Computed values

Formula & Space group & System & Theory & Remark & Result & experimental value \\
\hline
orthorhombic SrRuO$_{3}$(101) on top of rhombohedral Ba$_{2}$NF(10$\bar{1}$4) & - & - & r2SCAN+rVV10 & this method failed a lab check: work of separation & work of separation 3.56 J/m² & - \\
Cl$_{6}$Pb$_{2}$RbTl & R3, rhombohedral & - & LDA & - & atomic volume 30.8 A^3/atom & - \\
CNP$_{2}$Ti$_{4}$ & P$\bar{3}$m1, trigonal & - & r²SCAN & - & D(E$_{F}$) 0.43 per eV per atom & - \\
BaH$_{4}$Pd$_{2}$ & I4$_{1}$/a, tetragonal & - & r²SCAN & - & ε$_{2}$^inter(0.5 eV) 40; ε$_{2}$^inter(0.75 eV) 25; ε$_{2}$^inter(1 eV) 15; ε$_{2}$^inter(1.25 eV) 21; ε$_{2}$^inter(1.5 eV) 12; ε$_{2}$^inter(2 eV) 6.9 & - \\
filled beta-cristobalite-type CsN$_{2}$Ta & - & - & r²SCAN & - & atomic volume 21.9 A^3/atom & - \\
ZnAl2GeN4 & I-42m & temperature: 300 & r²SCAN & - & lattice thermal conductivity along the most conductive direction at room temperature (BTE, r2SCAN) 81.30 W/mK; Tr(κ$_{L}$)/3 of the isotopically pure material at room temperature (BTE, r2SCAN functional) 86.60 W/mK; relative weight of four-phonon processes in the scattering of heat-conducting phonons at room temperature (r2SCAN Boltzmann transport) 2.6 %; cutoff MFP giving half of the total lattice thermal conductivity at room temperature by the BTE with the r2SCAN meta-GGA 327.6 nm; a-axis lattice thermal conductivity at room temperature (r2SCAN, phonon BTE) 81.30 W/mK; lattice contribution to the thermal conductivity along b at room temperature (Boltzmann transport, r2SCAN meta-GGA) 81.30 W/mK & - \\
AgBiCr$_{2}$O$_{8}$ & I$\bar{4}$, tetragonal & holes & r2SCAN with spin–orbit coupling & The undoped crystal's own electrons and holes change the coefficient by 10 μV/K or more up to 10¹⁹ per cm³ at 900 K, and the second set's often at heavier doping and lower temperature too. Those values hang on the gap, and on giving electrons and holes the same relaxation time. r2SCAN usually makes a gap too narrow. HSE06 gives these bands a gap of 2.28 eV; The holes are so heavy that they may hop rather than move in bands, which the calculation assumes & maximum S²σ/τ at room temperature 11 ×10¹⁰ W/(m K² s); maximum S²σ/τ at 600 K 14 ×10¹⁰ W/(m K² s); maximum S²σ/τ at 900 K 14 ×10¹⁰ W/(m K² s) & - \\
BaMgO$_{6}$SrTe & F$\bar{4}$3m, cubic & - & r²SCAN & - & shortest Te–O distance 1.93 Å; shortest Mg–O distance 2.09 Å; shortest Ba–O distance 2.84 Å; shortest Sr–O distance 2.84 Å & - \\
In$_{0.0625}$Al$_{0.5}$Ga$_{0.4375}$N/AlGaN (Al fraction 0.25) heterostructure, coherently strained to (0001)-oriented GaN & - & - & HSE06 with spin–orbit coupling & this method failed a lab check: barrier for holes & valence-band offset (In$_{0.0625}$Al$_{0.5}$Ga$_{0.4375}$N minus Al$_{0.25}$Ga$_{0.75}$N) -0.032 eV & - \\
Sr3PBr3 & Pm-3m & - & PET-MAD-S 1.6 (machine-learned potential) & - & ΔH$_{f}$ -2.19 eV per atom & - \\
ordered BeCdZn$_{0.5}$Hg$_{0.5}$S$_{3}$ & Cm, monoclinic & +0.75% [100]/[010] shear strain & r²SCAN & - & mean NN distance 2.280 Å; shortest Cd nearest-neighbour distance 2.475 Å; d$_{max}$ from Cd to its first coordination shell 2.535 Å & - \\
F$_{2}$K$_{5}$O$_{4}$Rh & Amm2, orthorhombic & - & r²SCAN & - & atomic volume 19.3 A^3/atom & - \\
amorphous As$_{0.26}$Sb$_{0.4}$Se$_{0.34}$ & - & - & r2SCAN+rVV10 & a learned potential made the glass; its conductivities tend to be high & amorphous limit of thermal conductivity (Cahill–Pohl) at room temperature 0.31 W/mK; κ$_{min}$ (Cahill-Pohl, high-T limit) 0.31 W/mK; compressional wave velocity 2.54 km s⁻¹; transverse acoustic velocity 1.38 km s⁻¹ & - \\
GdH$_{2}$NO$_{5}$ & P2$_{1}$, monoclinic & - & GGA-PBEsol & - & calculated electronic band gap 3.50 eV & - \\
Ag6InO8Cl & Fm-3m & - & r²SCAN & - & bare Drude plasma energy 1.86 eV; lowest plasmon energy 9.52 eV; solar absorptivity of the opaque material 67 %; luminous transmittance T$_{lum}$ for a 10 nm thin film 49 %; average interband dielectric loss factor ε″ over the 800–2500 nm band 5.5 & - \\
AgTa in contact with a-ZrO$_{2}$ & - & - & r²SCAN & a learned potential made the glass & separated-electrode WF 3.94 eV; work of separation W$_{sep}$ without relaxation 1.10 J/m² & - \\
EuMg$_{2}$Sb$_{2}$ & P$\bar{3}$m1, trigonal & - & r2SCAN+rVV10 & - & m$_{e}$* 0.30 m₀ & - \\
AgAsInP$_{3}$Si$_{2}$ & P1, triclinic & temperature: 300, grain: 50 & Boltzmann equation in the hybrid HSE06 & - & mean phonon thermal conductivity at room temperature from Boltzmann transport with the HSE06 hybrid functional 9.97 W/mK; phonon thermal conductivity κ$_{ph}$ in the direction where it is lowest, from the Boltzmann equation with HSE06 at room temperature 9.15 W/mK; max-to-min anisotropy ratio of the phonon thermal conductivity at room temperature from HSE06 BTE calculations 1.16; average fractional linewidth Γ/ω at room temperature from the HSE06 phonon BTE 0.91 %; relative coherence contribution to the lattice thermal conductivity at room temperature (BTE, HSE06) 0.58 %; HSE06 mean lattice thermal conductivity κ$_{lat}$ at room temperature including boundary scattering in 50 nm grains 2.5 W/mK & - \\
AlSr$_{2}$Te$_{5}$Y & Cmc2$_{1}$, orthorhombic & Al antisite on the Y site & r2SCAN+rVV10 with HSE06 band edges & - & 300 K emission peak width (FWHM) for capture of a VBM hole by the -1 charge state 0.29 eV & - \\
CrIr$_{3}$Na$_{4}$S$_{8}$ & R$\bar{3}$m, rhombohedral & - & r²SCAN & - & m$_{e}$* 0.83 m₀ & - \\
In$_{2}$Rh$_{3}$Sn$_{2}$ & R$\bar{3}$m, rhombohedral & - & r²SCAN & - & average net Bader charge per Rh atom -0.78 e; average net Bader charge per In atom 0.53 e; average net Bader charge per Sn atom 0.64 e & - \\
La3Cu3BiSb3 & R3c & temperature: 900, bands: hse06, carriers: holes, doping: 19 & AMSET without the carriers' screening of phonons (r2SCAN's bands fitted to HSE06's, with spin-orbit coupling) & - & hole mobility at 900 K (AMSET) 41 cm2/V·s; AMSET hole mobility along the second-best axis at 900 K 38 cm2/V·s; Fröhlich scattering fraction for holes in the impurity-free crystal at 900 K 94 %; inverse hole lifetime due to polar phonons in the impurity-free crystal at 900 K 46.1 per ps; hole mobility at p = 10¹⁹ cm⁻³ and 900 K (AMSET) 38 cm2/V·s; p-type conductivity at p = 10¹⁹ cm⁻³ and 900 K (AMSET) 232 S/cm & - \\
(010) HfLa$_{2}$N$_{5}$V surface & Cmc2$_{1}$, orthorhombic & outermost layer N, subsurface N, from the bulk band edges & r²SCAN & - & surface electron affinity χ 4.25 eV & - \\
LaY2Al9 & R-3m & - & r²SCAN & - & K$_{0}$ 82 GPa & - \\
GaMn$_{3}$ & Fm$\bar{3}$m, cubic & - & r²SCAN & - & logarithmic volume derivative of the magnetic moment 0.57; bulk modulus 93.1 GPa & - \\
ordered Mg$_{0.2}$Hg$_{0.8}$S$_{0.2}$Te$_{0.8}$ & I$\bar{4}$m2, tetragonal & (001) in-plane biaxial strain of -0.75% & GGA-PBEsol & - & atomic volume 32.2 A^3/atom & - \\
(101) Ba$_{2}$Se$_{3}$Zn surface & Pnma, orthorhombic & outermost layer Ba, subsurface 2 Se and Se, from the bulk band edges & r2SCAN+rVV10 & - & surface electron affinity χ 1.48 eV & - \\
AgNbO$_{7}$Se$_{2}$ & Cmcm, orthorhombic & - & r2SCAN+rVV10 & - & electron effective mass along c 0.64 m₀; m$_{e}$* along b 5.7 m₀; electron mass parallel to the a-axis 7.8 m₀ & - \\
Ca$_{6}$IrSb$_{2}$ & P$\bar{6}$2m, hexagonal & - & r2SCAN+rVV10 & - & absolute value of the spin moment μ$_{S}$ at the Ir site (SOC included) 0.25 μB & - \\
TiAl3-type Ga$_{3}$Nb & - & - & GGA-PBEsol & - & atomic volume 15.4 A^3/atom & volume 15.65 Å³/atom (293 K, diffraction) \\
GeLaZn & I4$_{1}$md, tetragonal & - & r²SCAN & - & average net Bader charge per La atom 1.48 e; average net Bader charge per Zn atom -0.34 e; average net Bader charge per Ge atom -1.15 e & - \\
C$_{2}$GeTa$_{3}$ & P6$_{3}$/mmc, hexagonal & - & r²SCAN & - & K$_{0}$ 251 GPa & - \\